DFT results

Task: estimate the r2SCAN meta-GGA result for NaAgSb2 in Pna21 (temperature: 300).
Answer: lattice thermal conductivity in its best direction at 300 K by the Boltzmann equation in r2SCAN 1.10 W/(m K), mean lattice thermal conductivity with one isotope of each element at 300 K by the Boltzmann equation in r2SCAN 0.89 W/(m K), share of the heat-carrying phonons' scattering that is by four-phonon collisions at 300 K by the Boltzmann equation in r2SCAN 8.1 %, free path beyond which half of the heat is carried at 300 K by the Boltzmann equation in r2SCAN 41.0 nm, lattice thermal conductivity along a at 300 K by the Boltzmann equation in r2SCAN 0.76 W/(m K) and lattice thermal conductivity along b at 300 K by the Boltzmann equation in r2SCAN 0.81 W/(m K)

Task: estimate the r2SCAN meta-GGA result for SrPtZn₂ in Cmcm, no. 63 (remark: metallic, and in good metals electrons carry most of the heat).
Answer: bulk over shear modulus 2.42, longitudinal sound speed 3.16 km/s, transverse sound speed 1.63 km/s, mean sound speed 1.82 km/s, Debye temperature 195 K and minimum lattice thermal conductivity 0.46 W/(m K)

Task: estimate the r2SCAN meta-GGA result for GeO₂ in I4₁/amd, no. 141.
Answer: lowest optical phonon at the zone centre (negative if imaginary) 203.7 cm⁻¹, mean electronic relative permittivity 3.711, long-wavelength refractive index (mean over directions) 1.927 and birefringence (extraordinary less ordinary index) 0.021
In experiments on GeO2 (P42/mnm), the electronic permittivity is 4.4 (along c). In experiments on GeO2 (amorphous), the refractive index is 1.608 (at 589 nm, 293 K). In experiments on GeO2 (hexagonal, P3121), the size of the birefringence is 0.04.

Task: estimate the DFT-LDA result for ordered Ba₀.₅Sr₀.₅CaOTe in P3m1, no. 156.
Answer: hole mass (harmonic mean over directions) 0.753 m_e

Q: What does r2SCAN+rVV10 give for FrKH₂ in R3̄m, no. 166?
A: The energy above hull is 23 meV/atom, the density is 4.01 g/cm³ and the formation energy with spin-orbit coupling is -0.248 eV/atom.

Task: estimate the r2SCAN+U result for Ni₃O₄ in Cmmm, no. 65.
Answer: mean phonon frequency (Ni) 281 cm-1 and mean phonon frequency (O) 485 cm-1

Task: estimate the r2SCAN meta-GGA result for the ZrIr₂/diamond(001) contact.
Answer: interface energy 3.86 J/m²

Task: estimate the HSE06 hybrid DFT result for S on P's site in BaSi2P2 in P42mc (remark: further charges may be stable).
Answer: transition level above valence band (+1/-1) 1.29 eV and transition level below conduction band (+1/-1) 0.05 eV

Task: estimate the r2SCAN meta-GGA result for KCrHfS4 in Pm.
Answer: field gradient Vzz (K) -2.49 ×10²¹ V/m², field gradient's asymmetry (K) 0.42, quadrupole coupling size (K) 3.63 MHz, highest NQR line (K) 1.87 MHz, field gradient Vzz (Cr) 1.26 ×10²¹ V/m² and field gradient's asymmetry (Cr) 0.76

Task: estimate the r2SCAN meta-GGA result for BiCuPtS3 in P212121.
Answer: nearest neighbours (Cu–S) 2.27 Å, nearest neighbours (Pt–S) 2.34 Å and nearest neighbours (Bi–S) 2.68 Å

Task: estimate the PET-OMAD-S (machine-learned potential) result for CaMgAsH in P4/nmm, no. 129.
Answer: lowest optical phonon at the zone centre (negative if imaginary) 101.0 cm⁻¹

Task: estimate the PET-OMat-S (machine-learned potential) result for TiFeNiAl in F4̄3m, no. 216 (under biaxial strain of +3% in the (001) plane).
Answer: lowest optical phonon at the zone centre (negative if imaginary) 187.0 cm⁻¹

Q: What does HSE06 hybrid DFT give for paramelaconite (Cu₄O₃)?
A: The volume is 12.0 Å³ per atom.
In experiments on Cu4O3 (I41/amd), the volume is 12.09 Å³/atom (diffraction).

Task: estimate the r2SCAN meta-GGA result for MgSc₂F₈ in C2/m, no. 12.
Answer: hole mass (at 12° from [10−1]) 2.9 m_e, hole mass (along b) 3.6 m_e and hole mass (at 20° from [101]) 7.1 m_e

Task: estimate the r2SCAN meta-GGA result for BaRh3BAs in Cmcm.
Answer: unscreened plasma energy of free electrons 2.13 eV, least unscreened plasma energy over polarisations 1.46 eV, lowest plasmon 12.55 eV, sunlight absorbed by an opaque piece 49 %, daylight through a 10 nm film 25 % and width of hyperbolic range 0.00 eV

Q: What does r2SCAN with HSE06 band edges give for substitutional Li on the Mg site in Mg₂NbN₃ in C2/c, no. 15?
A: The transition level above valence band (0/-1) is 0.02 eV and the transition level below conduction band (0/-1) is 2.29 eV.

Task: estimate the r2SCAN meta-GGA result for Ca2CuO2Cl2 in I4/mmm.
Answer: vibrational free energy (50 K) 43 meV/atom, vibrational free energy (100 K) 41 meV/atom, vibrational free energy (200 K) 27 meV/atom, vibrational free energy (298 K) 3 meV/atom, vibrational free energy (600 K) -110 meV/atom and vibrational free energy (1000 K) -318 meV/atom

Q: What does r2SCAN meta-GGA give for MgGa₂S₄ in I4̄2m, no. 121?
A: The gap slope with pressure is 75.5 meV/GPa, the calculated gap slope with log volume is -3.50 eV, the calculated least direct gap slope with log volume is -3.16 eV and the hydrostatic bulk modulus is 46.3 GPa.

Task: estimate the r2SCAN+rVV10 result for Ba2GaSb2 in C2/m.
Answer: interband ε2 (0.5 eV) 6.1, interband ε2 (0.75 eV) 5.0, interband ε2 (1 eV) 5.6, interband ε2 (1.25 eV) 7.1, interband ε2 (1.5 eV) 8.7 and interband ε2 (2 eV) 9.7

Task: estimate the PET-OMAD-S+D3(BJ) (machine-learned potential) result for Hf₂SnS₄Se₂ in Cm, no. 8.
Answer: shear modulus (Hill average) 27.21 GPa, Young's modulus (Hill average) 67.11 GPa, highest zone-centre vibration of the computed cell 320.9 cm⁻¹, energy of mixing from Sn3S4Se2 and Hf3S4Se2 in the Cm structure 40.95 meV/atom and Poisson's ratio (Hill average) 0.233

Task: estimate the r2SCAN meta-GGA result for ScZrZn in I4mm, no. 107.
Answer: energy of formation -0.22 eV per atom

Task: estimate the SOGGA result for Mg15Rh3CuHg2 in C2/m.
Answer: energy of formation -0.16 eV per atom

Task: estimate the DFT (PBEsol) result for K₂MgPbTe₄ in I4̄2m, no. 121.
Answer: shear modulus (Hill average) 9.46 GPa, Young's modulus (Hill average) 24.37 GPa, elastic constant C11 33.20 GPa, elastic constant C12 12.34 GPa, elastic constant C13 9.54 GPa and elastic constant C33 44.41 GPa

Q: What does HSE06 hybrid DFT give for CsB₉H₁₄(100) in P1̄, no. 2 (terminated by H (out of BH) over 2 H (out of B₂H₅), half a layer of H, half a layer of H, B₂H₃ (out of B₂H₅), B, B (out of BH) and BH, from the bulk band edges)?
A: The surface electron affinity is 1.73 eV.

Task: estimate the r2SCAN meta-GGA result for W₂MnB₂(201) in P4/mbm, no. 127 (terminated by B over W).
Answer: outer atoms move out from slab middle (B) -0.07 Å

Q: What does r2SCAN + spin-orbit coupling give for holes in LaMoN3 in R3c (remark: The undoped crystal's own electrons and holes change the coefficient by 10 μV/K or more up to 10¹⁸ per cm³ at 900 K, and the second set's often at heavier doping and lower temperature too. Those values hang on the gap, and on giving electrons and holes the same relaxation time. r2SCAN usually makes a gap too narrow. HSE06 gives these bands a gap of 1.91 eV)?
A: The Seebeck coefficient at 300 K (doping 1e+18 per cm³) is 626 μV/K, the Seebeck coefficient at 300 K (doping 1e+19 per cm³) is 429 μV/K, the Seebeck coefficient at 300 K (doping 1e+20 per cm³) is 236 μV/K and the Seebeck coefficient at 300 K (doping 1e+21 per cm³) is 87 μV/K.

Task: estimate the r2SCAN with HSE06 band edges result for antisite P on the Zn sublattice in Mg₂ZnP₂ in P3m1, no. 156 (optimal growth conditions for forming the defect).
Answer: formation energy with Fermi level at valence band top (charge +3) 0.99 eV, formation energy with Fermi level at valence band top (charge +2) 1.70 eV, formation energy with Fermi level at valence band top (charge +1) 1.57 eV, formation energy with Fermi level at valence band top (charge 0) 2.50 eV, formation energy with Fermi level at valence band top (charge -1) 3.23 eV and formation energy with Fermi level at valence band top (charge -2) 4.10 eV

Task: estimate the r2SCAN meta-GGA result for Ta₅Ni₈(0001) in R3̄m, no. 166 (NM calculation).
Answer: surface energy 2.19 J/m²

Task: estimate the HSEsol result for Lu₂MoO₆ in C2/c, no. 15.
Answer: calculated band gap 3.33 eV

Task: estimate the PBE0 result for substitutional Cu on the Ag site (5-fold site) in Ag₆SiSO₈ in I4₁/amd, no. 141 (1-in-12 replacement) (remark: doubtful).
Answer: calculated widest gap near the Fermi level 1.904 eV

Task: estimate the EAM (force field) result for ordered Mo₀.₅W₀.₅Al₅ in P321, no. 150 (superlattice, 2/2 stacking).
Answer: shear modulus (Hill average) 20.84 GPa, Young's modulus (Hill average) 56.82 GPa, Poisson's ratio (Hill average) 0.363, longitudinal speed of sound in a polycrystal 4.655 km/s, transverse speed of sound in a polycrystal 2.156 km/s and elastic Debye temperature 281.4 K

Task: estimate the r2SCAN+rVV10 result for Y₄Te₃Se₂S₂ in C2/m, no. 12.
Answer: bulk modulus 53 GPa